Calculated properties

monoclinic RuO(PO₄) (#15) was studied in r2SCAN meta-GGA, where its largest sphere-integrated spin magnetic moment equals 1.20 μ_B and its E(best non-AM order) − E(best AM order) equals -14 meV per magnetic atom.
Within r2SCAN meta-GGA, gadolinium titanate pyrochlore is found to have a largest sphere-integrated spin magnetic moment of 6.82 μ_B, an average spin splitting in the highest 1 eV of occupied states of 0.027 eV and a mean spin-splitting energy over the first 1 eV of the unoccupied bands of 0.007 eV. In the lab, it shows an ordered moment of 6.7 μB (for Gd, give or take 0.1, the largest, on the ordered three quarters of sites, at 0.03 K, by neutron diffraction, on a powder).
Within r2SCAN+U, tetragonal Ta₂VO₆ (#136) is found to have a largest sphere-integrated spin magnetic moment of 2.15 μ_B and an E(best non-AM order) − E(best AM order) of -6.8 meV per magnetic atom.
Within r2SCAN meta-GGA, tetragonal VPd₃Cu₂ (#123) is found to have a largest sphere-integrated spin magnetic moment of 1.71 μ_B.
Within r2SCAN+U+rVV10, monoclinic KSrCoBr₅ (#15) is found to have a largest sphere-integrated spin magnetic moment of 2.62 μ_B.
cubic SrCu₃O₄ (#223) was studied in r2SCAN+U, where its largest sphere-integrated spin magnetic moment equals 0.58 μ_B and its E(best non-AM order) − E(best AM order) equals -18 meV per magnetic atom.
Within r2SCAN meta-GGA, trigonal Hf₃VIn₂C₂ (#156) is found to have a largest sphere-integrated spin magnetic moment of 0.92 μ_B.
Within r2SCAN meta-GGA, rhombohedral chromium gallium carbide (#166) is found to have a largest sphere-integrated spin magnetic moment of 1.88 μ_B.
Within r2SCAN+U, hexagonal CsCrF₄ (#189) is found to have a largest sphere-integrated spin magnetic moment of 2.35 μ_B.
Within r2SCAN+U, triclinic LiCrMo₂O₈ (#2) is found to have a largest sphere-integrated spin magnetic moment of 2.38 μ_B. Experiment gives it an ordered moment of 2.3 μB (for Cr, low-temperature neutron diffraction).
tetragonal Zr₃Mn₂Rh (#123) was studied in r2SCAN meta-GGA, where its largest sphere-integrated spin magnetic moment equals 3.50 μ_B.
Within r2SCAN+U, NaCu6InO8 (Pm-3) is found to have a largest sphere-integrated spin magnetic moment of 0.60 μ_B.
langbeinite-type K₂Mn₂(SO₄)₃ was studied in r2SCAN+U, where its largest sphere-integrated spin magnetic moment equals 4.31 μ_B, its average spin splitting in the highest 1 eV of occupied states equals 0.002 eV and its mean spin-splitting energy over the first 1 eV of the unoccupied bands equals 0.003 eV.
Within r2SCAN meta-GGA, monoclinic La₂MnC₂ (#12) is found to have a largest sphere-integrated spin magnetic moment of 1.22 μ_B.
Ba2Cu(AsO4)2 (C2/m) was studied in r2SCAN+U, where its largest sphere-integrated spin magnetic moment equals 0.71 μ_B.
AgPuRuO6 (C2/c) was studied in r2SCAN+U, where its largest sphere-integrated spin magnetic moment equals 2.72 μ_B.
monoclinic MnScInSe₃ (#11) was studied in r2SCAN+rVV10, where its largest sphere-integrated spin magnetic moment equals 4.06 μ_B.
Within r2SCAN meta-GGA, KSrCuF6 (P312) is found to have a largest sphere-integrated spin magnetic moment of 1.23 μ_B.
hexagonal Fe₂Ga₂S₅ (#194) was studied in r2SCAN+rVV10, where its largest sphere-integrated spin magnetic moment equals 3.32 μ_B and its E(best non-AM order) − E(best AM order) equals -50 meV per magnetic atom.
Within r2SCAN meta-GGA, Cr2MnGa (Imm2) is found to have a largest sphere-integrated spin magnetic moment of 3.57 μ_B.
pyrochlore manganese pyroantimonate was studied in r2SCAN+U, where its largest sphere-integrated spin magnetic moment equals 4.31 μ_B and its E(best non-AM order) − E(best AM order) equals -0.7 meV per magnetic atom.
Within r2SCAN+U+rVV10, InVF3 (C2/m) is found to have a largest sphere-integrated spin magnetic moment of 2.18 μ_B.
monoclinic AgCu₂F₅ (#11) was studied in r2SCAN+U, where its largest sphere-integrated spin magnetic moment equals 0.78 μ_B and its E(best non-AM order) − E(best AM order) equals -0.3 meV per magnetic atom.
Pu2Pt2In (P4/mbm) was studied in r2SCAN meta-GGA, where its largest sphere-integrated spin magnetic moment equals 4.80 μ_B and its E(best non-AM order) − E(best AM order) equals -54 meV per magnetic atom.